Calculated properties

[DFT-r2SCAN] SiOS3 [P31]: K0 = 5 GPa
[DD-RSH-CAM] Y2Si2O7 [P21/m], interstitial H: (+/-) thermodynamic transition level above the valence band edge = 5.75 eV, (+/-) thermodynamic transition level below the conduction band edge = 3.31 eV
[LDA+U] TmCd3 [Pm-3m]: calculated band-gap energy = 0.00 eV
[DFT-r2SCAN] elpasolite Cs2NaLuF6: EFG tensor eigenvalue Vzz for Cs = 0.00 ×10²¹ V/m², EFG tensor eigenvalue Vzz for Na = 0.00 ×10²¹ V/m², EFG tensor eigenvalue Vzz for Lu = 0.00 ×10²¹ V/m², EFG tensor eigenvalue Vzz for F = 1.92 ×10²¹ V/m², EFG asymmetry parameter η at the F site = 0.00
[MS-PBEl] YZr2Ni [P4mm]: heat of formation = -0.15 eV per atom
[DFT-r2SCAN] BaSr2Pd2 [P4/mbm] (remark: metallic, and in good metals electrons carry most of the heat): B/G ratio = 1.86, longitudinal elastic wave velocity (vl) = 3.12 km s⁻¹, transverse elastic wave velocity vt = 1.74 km s⁻¹, vm = 1.94 km s⁻¹, Debye temperature TD = 183 K, glass limit of κ_lat = 0.37 W/mK
[r2SCAN+rVV10 shifted to the HSE06 gap] Rb3LaCl6 [R-3]: refractive index in the long-wavelength limit = 1.57, ε_inf = 2.46, index of refraction n for 589 nm light = 1.59, long-wavelength birefringence = 0.000, birefringence Δn at 589 nm = 0.000, Abbe value = 46
[r2SCAN+rVV10] LiUO2(PO4)·4H2O [P4/n]: EFG tensor eigenvalue Vzz for Li = 0.066 ×10²¹ V/m², EFG asymmetry parameter η at the Li site = 0.00, Li quadrupolar coupling constant CQ (absolute value) = 0.064 MHz, highest nuclear quadrupole resonance frequency of lithium = 0.032 MHz, EFG tensor eigenvalue Vzz for U = 96.5 ×10²¹ V/m², EFG asymmetry parameter η at the U site = 0.00
[DFT-r2SCAN] Hf4Ni7Ge6 [Im-3m]: EFG tensor eigenvalue Vzz for Hf = 28.0 ×10²¹ V/m², EFG asymmetry parameter η at the Hf site = 0.00, Hf quadrupolar coupling constant CQ (absolute value) = 2282 MHz, highest nuclear quadrupole resonance frequency of hafnium = 489 MHz, EFG tensor eigenvalue Vzz for Ge = 7.30 ×10²¹ V/m², EFG asymmetry parameter η at the Ge site = 0.00
[DFT-r2SCAN] MgZr2In5 [Pbam]: shear modulus of elasticity = 40.1 GPa, Young modulus = 103 GPa, Poisson's ratio σ = 0.29, mass density = 7.42 g/cm^3, bulk modulus (K) = 81.6 GPa, A^U = 0.02
[r2SCAN+rVV10] Fm-3m Na2O(111) on P-3m1 CaMg2N2(0001): W_sep = 0.449 J/m^2, shortest distance across the interface = 1.99 Å, interface dipole = -2.21 eV
[r2SCAN+U] CsCoRe2O8 [C2/m]: nearest-neighbour bond length d(Re–O) = 1.73 Å, nearest-neighbour bond length d(Co–O) = 2.02 Å, nearest-neighbour bond length d(Cs–O) = 3.16 Å
[DFT-r2SCAN] TaFe5Pt6 [Cmmm]: shear modulus of elasticity = 99.6 GPa, Young modulus = 260 GPa, Poisson's ratio σ = 0.31, mass density = 15.8 g/cm^3, bulk modulus (K) = 224 GPa, A^U = 0.86
[DFT-r2SCAN] Hf3Co2Zn3 [P-62m]: total magnetic moment per atom = 0.00 μ_B/atom
[MS0] KScIn2Br6 [R3]: calculated maximum gap around the Fermi energy = 2.737 eV, calculated occupied-unoccupied gap = 2.737 eV
[DFT-PBEsol] W2Mo2CrN5 [P3m1]: density of states N(E) averaged over approximately EF ± 0.4 eV = 0.628 states/eV per atom
[rVV10] FeSi2 [P4/mmm], -1% uniaxial strain along [001]: average volume per atom = 12.6 Å³ per atom; vs experiment: unstrained FeSi2 (P4/mmm): volume = 12.47 Å³/atom (diffraction)
[DFT-HSE06] KAuF5 [P-1]: calculated band-gap energy = 3.42 eV
[DFT-HSE06] MnAgAl2 [P4/mmm]: calculated band-gap energy = 0.00 eV
[DFT-r2SCAN] PdAl4Si [R-3m] (remark: doubtful): density of states N(E) averaged over approximately EF ± 0.4 eV = 0.318 states/eV per atom
[DFT-HSE06] alpha-quartz GeO2 [P3121], vacancy of O next to interstitial H (remark: the host may rearrange around H_i(-1)): Eb (positive if bound) for EF at the CBM = 0.48 eV
[DFT-PBEsol] Y2SiS [P4/mmm]: Debye temperature from elastic constants = 401.0 K
[DFT-HSE06] Rb4PbNp3O12 [Im-3m]: calculated band-gap energy = 3.09 eV
[optB86b-vdW] HfTa2Nb3N6 [P-6m2]: heat of formation = -1.38 eV per atom